Calculated properties

Q: What does DFT (r2SCAN) give for W3TaS6Te2 [Imm2, no. 44]?
A: The density of states within about 0.4 eV of the Fermi energy is 0.293 states/eV per atom.

Task: estimate the DFT-PBEsol result for Zn2Ta3O8 [C2/m, no. 12].
Answer: density of states within about 0.4 eV of the Fermi energy 0.320 states/eV per atom

Task: estimate the DFT (r2SCAN) result for La2AsSe [P4/mmm, no. 123].
Answer: density of states within about 0.4 eV of the Fermi energy 0.405 states/eV per atom and relative energy E_rel (reference: Pmmn ordering) 3.136 meV atom⁻¹

Task: estimate the DFT (r2SCAN) result for a Hg atom occupying an Au lattice site (Hg(Au)) in L12 Au3Cu (4.17% Hg doping).
Answer: density of states within about 0.4 eV of the Fermi energy 0.287 states/eV per atom

Task: estimate the DFT-PBEsol result for Nb6TeS [Pm-3] (1 + 1 superlattice).
Answer: density of states within about 0.4 eV of the Fermi energy 0.556 states/eV per atom

Q: What does hybrid DFT (HSE06) give for a neutral vacancy on the Mg sublattice (V(Mg)) (next to 2 Hf and 10 Mg) in CaMg14Hf [P-6m2, no. 187] (32-atom supercell)?
A: The density of states within about 0.4 eV of the Fermi energy is 0.470 states/eV per atom.

Task: estimate the vdW-DF-cx result for TiAl2 [I41/amd] (at 15 GPa).
Answer: density of states within about 0.4 eV of the Fermi energy 0.411 states/eV per atom

Task: estimate the DFT-PBEsol result for a P atom occupying a Se lattice site (P(Se)) in Y4AsSe3 [Pm-3m, no. 221] (1/12 substitution).
Answer: density of states within about 0.4 eV of the Fermi energy 0.403 states/eV per atom

Task: estimate the DFT (LDA) result for Hf3ZrIr4Sb4 [P-42m, no. 111].
Answer: density of states within about 0.4 eV of the Fermi energy 0.323 states/eV per atom and formation energy referenced to the P-42m phases of HfIrSb and ZrIrSb 13.62 meV atom⁻¹

Task: estimate the DFT (r2SCAN) result for a neutral Y vacancy in LaYOs4 [F-43m] (48-atom cell).
Answer: density of states within about 0.4 eV of the Fermi energy 1.092 states/eV per atom

Q: What does r2SCAN+SOC give for Hf substituting for Ti in TiNi2Si6 [P-3m1] (1 in 4)?
A: The density of states within about 0.4 eV of the Fermi energy is 0.344 states/eV per atom.

Task: estimate the DFT-PBEsol result for Ti4GaS8 [F-43m].
Answer: density of states within about 0.4 eV of the Fermi energy 0.608 states/eV per atom

Q: What does DFT-PBEsol give for an Au atom occupying an Ag lattice site (Au(Ag)) in CaAg2Zn2 [I4/mmm, no. 139] (1/10 substitution)?
A: The density of states within about 0.4 eV of the Fermi energy is 0.430 states/eV per atom.

Q: What does DFT-PBEsol give for CdHgSe2 [P4/nmm, no. 129] (superlattice with 2/2 periodicity)?
A: The density of states within about 0.4 eV of the Fermi energy is 0.436 states/eV per atom.

Q: What does DFT-PBEsol give for HfZrW4Mo2C6 [Pm, no. 6]?
A: The density of states within about 0.4 eV of the Fermi energy is 0.412 states/eV per atom.

Q: What does r2SCAN+rVV10 give for MoReS4 [P21/m, no. 11]?
A: The density of states within about 0.4 eV of the Fermi energy is 0.269 states/eV per atom.

Task: estimate the DFT-PBEsol result for Fe3Pt2PdNi6 [Pmm2, no. 25].
Answer: density of states within about 0.4 eV of the Fermi energy 0.942 states/eV per atom, degree of spin polarisation around EF -57.29 % and largest atomic spin magnetic moment 3.077 Bohr magnetons

Q: What does MS-PBEl give for tungsten pentafluoride (WF5) [C2/c, no. 15] (biaxial ε∥ = +2.4%, (001) plane)?
A: The density of states within about 0.4 eV of the Fermi energy is 0.550 states/eV per atom.

Q: What does r2SCAN+SOC give for neutral H in an interstitial position (H(i)) in TiPd4Au3 [I4/mmm, no. 139] (32-atom supercell)?
A: The density of states within about 0.4 eV of the Fermi energy is 0.475 states/eV per atom.

Task: estimate the hybrid DFT (HSE06) result for a Zn atom occupying a Cu lattice site (Zn(Cu)) (site 1 of 3) in Au3Cu5 [Cmmm, no. 65] (1/20 substitution).
Answer: density of states within about 0.4 eV of the Fermi energy 0.213 states/eV per atom

Q: What does DFT (r2SCAN) give for NaVO2 [P2/c]?
A: The density of states within about 0.4 eV of the Fermi energy is 0.482 states/eV per atom and the largest atomic spin magnetic moment is 1.655 Bohr magnetons.
Experiment gives NaVO2 (C2/m) an ordered moment of 0.98 μB (powder, for V).

Q: What does DFT-PBEsol give for CoPd3Si8 [Cmmm] (on the lattice of CoNi3Si8)?
A: The density of states within about 0.4 eV of the Fermi energy is 0.141 states/eV per atom.

Q: What does TASK give for ScNbN2 [P-3m1]?
A: The density of states within about 0.4 eV of the Fermi energy is 0.166 states/eV per atom.

Task: estimate the DFT (r2SCAN) result for CoIn2 [P4/mmm, no. 123].
Answer: density of states within about 0.4 eV of the Fermi energy 0.630 states/eV per atom